tetragonal ZrTiNb2N4 in I-4m2 / PBEsol / ΔE_f -1.5 eV/atom
cubic antiperovskite Ca3NSb / PET-OMAD-S (machine-learned potential) / compression modulus 60 GPa
tetragonal BaTe2 in I4/mcm / r2SCAN+rVV10 / net magnetic moment μ 0.0 μB per atom
double perovskite Cs2NaBiCl6 / r2SCAN / mass per unit volume 3.681 g/cm^3 / mean nearest-neighbour distance 2.933 Å / a-axis length 10.86 Å / average Na-site bond length (6 nearest neighbors) 2.730 Å [measured: a = 10.843 Å (298 K, diffraction)]
purple plague (AuAl2) in Fm-3m, +1.6% (110) biaxial strain / EAM (force field) / volume per atom 19 Å3/atom [measured: unstrained AuAl2 (Fm-3m): volume 18.00 Å³/atom (diffraction)]
tetragonal Os2Pd2Be3 in I4/mmm / PBEsol with the coupling to phonons / electronic specific heat coefficient γ 7.32 mJ/(mol K²)
B20 PtAl in P213, pressurized to 2.5 GPa / PET-OMAD-S (machine-learned potential) / polycrystalline longitudinal sound velocity 4.775 km s⁻¹ / v_t (polycrystal) 2.404 km s⁻¹ / Debye temperature from elastic wave velocities 331.3 K
tetragonal SnF4 in I4/mmm, two-dimensional structure, 2-layer slab / LDA / cleavage energy 0.5 J m-2